Calculated properties

With r2SCAN, we obtain for Ag4Cd2Si2SeSTe6 (P1) a volume per atom of 29.5 A^3/atom.

Calculations on Mg2Ag9Sn (P4/mmm, #123) with r2SCAN yield a 11 component of the elastic stiffness tensor in Voigt notation of 107 GPa, a 12 component of the elastic stiffness tensor in Voigt notation of 78.4 GPa, a 13 component of the elastic stiffness tensor in Voigt notation of 80.9 GPa, a 33 component of the elastic stiffness tensor in Voigt notation of 102 GPa, a 44 component of the elastic stiffness tensor in Voigt notation of 47.5 GPa and a 66 component of the elastic stiffness tensor in Voigt notation of 38.2 GPa.

With r2SCAN, we obtain for VInSbF6 (P3, #143) a largest local magnetic moment (spin contribution) of 2.374 Bohr magnetons.

Calculations on CB electrons in RbAg3S2 (C2/m, #12) with HSE06+SOC yield a largest ratio of power factor to scattering time at 300 K of 2.0 ×10¹⁰ W/(m K² s) and a largest ratio of power factor to scattering time at 600 K of 5.7 ×10¹⁰ W/(m K² s).

Calculations on ZrNiIn (P-62m, #189) with r2SCAN yield an occupation n_4d per Zr atom of 3.1, a centroid of the occupied Zr 4d PDOS (EF = 0) of -2.21 eV, an occupation n_3d per Ni atom of 8.8, a centroid of the occupied Ni 3d PDOS (EF = 0) of -2.12 eV, an occupation n_5s per In atom of 1.1 and a centroid of the occupied In 5s PDOS (EF = 0) of -6.43 eV.

Calculations on Ga_i in Mg2GaPN4 (Pmn21, #31) with HSE06 (remark: further charges may be stable) yield a (+/0) defect level above the top of the valence band of 3.99 eV and a (+/0) defect level below the bottom of the conduction band of 0.06 eV.

With r2SCAN, we obtain for Cu2ZnGa2Se5 (Cm, #8) (remark: doubtful: the gap is so narrow that the bands may be inverted) a reciprocal of the direction-averaged inverse hole effective mass of 0.557 m_e.

Calculations on AgBS2 (R3c, #161) with r2SCAN yield a one-dimensional r.m.s. amplitude of vibration of silver atoms at 0 K of 0.059 Å, a one-dimensional r.m.s. amplitude of vibration of boron atoms at 0 K of 0.064 Å and a one-dimensional r.m.s. amplitude of vibration of sulfur atoms at 0 K of 0.060 Å.

Calculations on Na3Pu2SbTe6 (C2/m, #12) with HSE06 yield a calculated smallest direct band-gap energy Eg,dir of 2.00 eV.

Calculations on CsAg2TiCl8 (P-1, #2) with HSE06 yield a maximum absolute site-projected moment within Ag spheres of 0.20 Bohr magnetons and a maximum absolute site-projected moment within Cl spheres of 0.17 Bohr magnetons.

With r2SCAN, we obtain for GeSi3 (P-4m2) an electron density-of-states effective mass of 0.36 m_e, a NC (300 K) of 5.5e+18 cm^-3, an energy offset of the second conduction band from the first of 0.41 eV, a valence-band hole effective mass of 0.29 m_e, a hole density-of-states effective mass of 0.81 m_e and an effective density of states at the valence band edge at 300 K of 1.8e+19 cm^-3.

Calculations on a substitutionally disordered alloy of CdSe0.886Te0.114 (F-43m, #216) with r2SCAN+rVV10 yield a mean Cd–Te NN distance of 2.79 Å and a mean Cd–Se NN distance of 2.65 Å.

Calculations on HfTiNbCu (P4mm) (on the lattice of HfTiNbAu) with PBEsol yield a phonon-induced electrical resistivity parallel to the basal plane at 300 K of 43.58 micro-ohm cm, an e-ph resistivity at 300 K (I ∥ c) of 60.45 micro-ohm cm, an electron-phonon coupling parameter of 0.980 and an electron mean free path at 300 K of 1.928 nm.

Calculations on lanthanum orthovanadate (LaVO4) (I41/a, #88) (at a temperature of 600 K) with r2SCAN yield a lattice heat conductivity of 2.7 W/m·K, a phonon thermal conductivity of the isotopically pure crystal of 2.7 W/m·K, a lattice thermal conductivity including grain-boundary scattering (100 nm grains) of 2.4 W/m·K, a phonon thermal diffusivity Dph of 0.97 mm²/s, a constant-volume heat capacity of 2.82 MJ/(m³ K) and a heat-capacity-weighted anharmonic phonon linewidth as a percentage of frequency of 3.8.

With PBE0, we obtain for CsLi3Nb4S12 (Im-3, #204) a calculated band gap of 0.87 eV.

Calculations on Sc2Hf3N4 (P-3m1, #164) with HSE06 yield a calculated band gap of 0.00 eV.

Calculations on Pd2Ag2AuIn2 (C2/m, #12) with r2SCAN yield a volume per atom of 17.8 A^3/atom.

Calculations on Na3Ca2NpSe6 (C2/m) with HSE06 yield a calculated band gap of 1.13 eV.

Calculations on La2Ru3RhSi4 (P-4m2, #115) with r2SCAN yield a real part ε1 of the complex permittivity for 633 nm light of 5.0 and a dielectric loss factor ε″ at 633 nm wavelength of 16.

Calculations on Au8InSb2 (P-1) with r2SCAN yield a ΔHf of -0.01 eV atom⁻¹.

With MS2, we obtain for aluminium monoxycarbide (Al2CO) (P-4m2, #115) (remark: doubtful: it includes the strain energy of another functional's geometry) a ΔHf of -1.30 eV atom⁻¹.

With r2SCAN, we obtain for Ca4Cu (C2/m) a σ_abs/V for a small spherical nanoparticle in water at λ = 400–700 nm of 73 μm²/μm³ and a σ_abs/V for a small spherical nanoparticle in water at λ = 700–1350 nm of 4.6 μm²/μm³.

Calculations on NiRhGa2 (P4/mmm, #123) with r2SCAN yield a Vzz(Ni) of -1.09 ×10²¹ V/m², an EFG asymmetry (Ni) of 0.00, a Ni NQCC (absolute value) of 4.25 MHz, a highest Ni NQR frequency of 2.13 MHz, a Vzz(Rh) of 1.74 ×10²¹ V/m² and an EFG asymmetry (Rh) of 0.00.

Calculations on A15 Cr3Ir with B3LYP yield a volume per atom of 14.7 A^3/atom. As measured, it has a volume of 12.71 Å³/atom (diffraction).

Calculations on Pt2Ag3(101) surface (I4/mmm, #139) (slab thickness = 11.0 Å) with r2SCAN yield a density of states within about 0.2 eV of the Fermi energy of 0.446 states/eV per atom.

Calculations on Mo5Ge3 (P63/mcm, #193) with LDA yield a ΔHf of -0.07 eV atom⁻¹.

Calculations on Ba11Nb6S28 (P1) with r2SCAN+rVV10 yield a B/G of 2.41, a P-wave velocity VP of 3.99 km s⁻¹, a transverse acoustic velocity of 2.06 km s⁻¹, a mean sound velocity vm of 2.31 km s⁻¹, a ΘD of 234 K and a glass limit of κ_lat of 0.52 W/m·K.

With HSE06, we obtain for K2UOs3O12 (C2, #5) a calculated band gap of 0.36 eV.

With r2SCAN+rVV10, we obtain for Hg3GeSe2F6 (P-3m1, #164) an effective mass of electrons of 0.65 m_e.

Calculations on ScRhTe (F-43m, #216) with r2SCAN yield an avg. on-site spring constant k of Sc of 129 N/m, an avg. on-site spring constant k of Rh of 131 N/m and an avg. on-site spring constant k of Te of 161 N/m.

With SevenNet-0 (machine-learned potential), we obtain for In2Al3As3Bi2 (Imm2, #44) a ΔHf of -0.19 eV atom⁻¹.

With r2SCAN with HSE06 band edges, we obtain for RhSc on top of a-HfO2 (remark: a learned potential made the glass; doubtful) a hole Schottky barrier of 4.177 eV.